DFT results

DFT (r2SCAN) gives Sn4LiRb2 (space group No. 2) an avg. Bader vol. (Rb) of 33.6 Å3, an avg. Bader vol. (Li) of 4.5 Å3 and an avg. Bader vol. (Sn) of 45.7 Å3. DFT (r2SCAN) predicts that CuV5 (space group No. 65) has a ρλ along the worst axis of 16.8 ×10⁻¹⁶ Ω m². r²SCAN+U+rVV10 predicts that Al2CoBr8 (space group No. 12) has a spacing between the uppermost valence band and the next one of like spin of 0.00 eV. DFT (r2SCAN) predicts that Ga4Cu4La3 (space group No. 71) has an Im ε_inter at ħω = 0.5 eV of 73, an Im ε_inter at ħω = 0.75 eV of 47, an Im ε_inter at ħω = 1 eV of 37, an Im ε_inter at ħω = 1.25 eV of 25, an Im ε_inter at ħω = 1.5 eV of 16 and an Im ε_inter at ħω = 2 eV of 9.5. rev-vdW-DF2 predicts that CaTl2Se2 (space group No. 164) has a ρ of 6.60 g/cm^3 and an energy relative to the most stable decomposition products of 18 meV atom⁻¹. DFT (LDA) gives Cr2Fe2PtNi3 (space group I4mm) a N(E) within ~0.2 eV of EF of 1.055 states/eV per atom, an electron spin polarization in an energy window around EF of -15.53 % and a maximum site-projected spin moment of 2.297 μB. DFT-PBEsol predicts that PtCaGe (space group No. 198) has a ΔHf of -0.84 eV atom⁻¹. DFT (r2SCAN) predicts that InAsO4·H2O (space group No. 2) has an energy separation between the two highest valence bands of 0.35 eV. r²SCAN+rVV10 gives FeMnSe2 (space group No. 115) a ΔE_hull of 87 meV atom⁻¹, an energy of cohesion of 4.02 eV atom⁻¹ and a ρ of 5.06 g/cm^3. DFT (r2SCAN) predicts that TmRu2Ge2 (space group I4/mmm) (remark: metallic, and in good metals electrons carry most of the heat) has an electronic thermal conductivity from the Wiedemann–Franz law at 300 K of 31 W m-1 K-1, a Pugh's ratio B/G of 2.43, a longitudinal sound velocity of 4.90 km s⁻¹, a shear wave velocity of 2.53 km s⁻¹, an average speed of sound of 2.83 km s⁻¹, a Debye temperature θD of 326 K and a minimum lattice contribution to the thermal conductivity of 0.83 W m-1 K-1. revTPSS gives RbAuI3 (space group C2/m) a length of lattice vector a of 13.590 Å, a unit-cell parameter b of 7.980 Å, a lattice constant c of 8.734 Å and a lattice angle β of 117.91 °. As measured, it has a = 13.447, b = 7.873, c = 8.767 Å (single crystal, 200 K, single-crystal X-ray diffraction, on the paper's own axes). r²SCAN+U gives CrAlNiO4 (space group No. 76) a magnetic moment per atom of 0.14 Bohr magnetons per atom. DFT (r2SCAN) gives CaMn2Si2 (space group I4/mmm) (remark: metallic, and in good metals electrons carry most of the heat) a Pugh's ratio B/G of 1.21, a longitudinal sound velocity of 6.19 km s⁻¹, a shear wave velocity of 3.88 km s⁻¹, an average speed of sound of 4.27 km s⁻¹, a Debye temperature θD of 489 K and a minimum lattice contribution to the thermal conductivity of 1.1 W m-1 K-1. r²SCANh predicts that ordered SnTe0.0625S1.9375 (space group No. 160) has a ΔHf of -0.47 eV atom⁻¹. vdW-DF2 gives Co3TaB2 (space group No. 191) a N(E) within ~0.2 eV of EF of 0.492 states/eV per atom. r²SCAN+rVV10 predicts that SrI2·H2O (space group Pnma) has a ΔE_hull of 0.0 meV atom⁻¹, an energy of cohesion of 3.62 eV atom⁻¹, a ρ of 4.45 g/cm^3 and a ΔEf with SOC of -1.553 eV atom⁻¹. Experimentally, SrI2·H2O (Pnma) has a formation enthalpy of -886.6 kJ/mol for SrI2(H2O)1.